| compound | space group | system | measured | functional | remark | result |
|---|---|---|---|---|---|---|
| HfPtAl | No. 194 | - | - | GGA-PBEsol | without LO-TO splitting | ω$_{max}$(Γ) 333 cm-1 |
| AgCuF$_3$ | No. 14 | - | - | HSE06 hybrid DFT | - | theoretical smallest valence-to-conduction band separation at the same k-point 3.33 eV |
| U$_2$PS | No. 166 | - | - | r2SCAN meta-GGA | - | volume magnetization μ$_{0M}$ 0.69 T; spin polarization P at the Fermi energy 8 % |
| SrO$_4$Cl$_2$ | No. 68 | atomically thin sheet, 2 layers thick | - | rev-vdW-DF2 | - | cleavage energy E$_{cl}$ 0.27 J m⁻² |
| C$_{14}$H$_{12}$CdN$_4$O$_5$S$_2$ | No. 15 | - | - | HSE06 hybrid DFT | - | theoretical band gap 3.32 eV |
| Pu5Ir3 | I4/mcm | - | - | r2SCAN meta-GGA | - | mean ε2 over 800–2500 nm (interband only, no Drude term) 52 |
| Mn2VGa | Fm-3m | - | ordered moment = -1.28 μB (for Mn, 295 K, neutron diffraction at room temperature), saturation moment per atom = 0.47 μB (polycrystal, 5 K, magnetometry) | r2SCAN meta-GGA | - | maximum local magnetic moment 3.38 μ_B; volume magnetization μ$_{0M}$ 0.93 T; spin polarization ratio at the Fermi energy (absolute value) 5 % |
| Cs4Nb3Si4O17 | C2/m | - | - | r2SCAN meta-GGA | - | net magnetization 0.04 μB/atom |
| C$_{11}$H$_{13}$NO | No. 4 | - | - | r²SCAN+rVV10 | - | E$_{hull}$ 121 meV atom⁻¹; cohesion energy 4.88 eV/atom; density ρ 1.31 g cm⁻³ |
| Ti2NbZn | I4/mmm | - | - | r2SCAN meta-GGA | - | modulus of rigidity 51.6 GPa; Young's modulus E 136 GPa; lateral contraction ratio ν 0.32; density ρ 6.42 g cm⁻³; bulk modulus B 125 GPa; universal anisotropy index (5G_V/G$_R$ + K$_V$/K$_R$ − 6) 1.8 |
| Mg$_3$AuAl$_3$Si$_2$ | No. 189 | - | - | r2SCAN meta-GGA | - | unsigned quadrupole coupling constant (QCC) of Al 2.03 MHz; highest ν$_{NQR}$(Al) 0.581 MHz; Si-site field-gradient asymmetry parameter 0.00 |
| Sr$_5$Ge$_2$As | No. 140 | - | - | r2SCAN meta-GGA | - | unsigned quadrupole coupling constant (QCC) of As 21.8 MHz; highest ν$_{NQR}$(As) 10.9 MHz |